Computed values

Ba2ScPuO6 (space group Fm-3m) by r2SCAN meta-GGA (remark: the magnetic order is undecided) -> maximum atomic magnetic moment μ$_{max}$ 2.77 Bohr magnetons, magnetization 0.23 T, energy of the lowest non-ferromagnetic order relative to the ferromagnetic state 1 meV per magnetic atom
V$_3$Sn (space group P6$_3$/mmc, #194), on the lattice of Mn3Sn by DFT (PBE) -> calculated bandgap 0.00 eV [experiment: unstrained V3Sn (Pm-3n): band gap = 0 eV (a metal, no gap)]
Mg$_5$Be$_2$B$_{12}$ (space group P6/mmm, #191) by DFT (PBE) -> crystal density 2.52 g/cm³, energy relative to the most stable decomposition products 5 meV per atom, E$_{coh}$ 4.85 eV per atom, electronic DOS g(E$_F$) 0.17 per eV per atom
Si2ON2 (space group Cmc21), element: Si, hole: whole by r2SCAN meta-GGA -> first peak position above the first inflection point 0.5 eV
LiAlO2 (space group P63mc) by QSGW -> calculated bandgap 11.53 eV
MgBe$_2$N$_2$ (space group P-3m1, #164) by derived from r2SCAN and from AFQMC on cohesion (with the RPA's size correction) -> E$_{coh}$/V (AFQMC) 0.646 eV/Å³
Na2CuP (space group Cmcm) by r2SCAN+rVV10 -> crystal density 3.05 g/cm³, energy relative to the most stable decomposition products -39 meV per atom, E$_{coh}$ 2.94 eV per atom
(PH$_4$)(HS) (space group P4/nmm, #129) by r2SCAN+rVV10 -> cell volume per atom 10.9 A^3/atom
NbZnB (space group Cmcm, #63) by r2SCAN meta-GGA -> crystal density 7.42 g/cm³, energy relative to the most stable decomposition products 148 meV per atom, E$_{coh}$ 5.12 eV per atom, electronic DOS g(E$_F$) 0.48 per eV per atom
Cu$_7$S$_6$ (space group R-3m, #166) by r2SCAN meta-GGA -> cell volume per atom 16.0 A^3/atom
c-boron nitride, -1.5% biaxial strain in the (001) plane by GW (G0W0 from PBE) -> calculated bandgap 5.88 eV [experiment: unstrained BN (cubic, F-43m): band gap = 6.0 eV]
Rb2SnTe5 (space group I4/mcm) by r2SCAN+rVV10 -> cell volume per atom 36.5 A^3/atom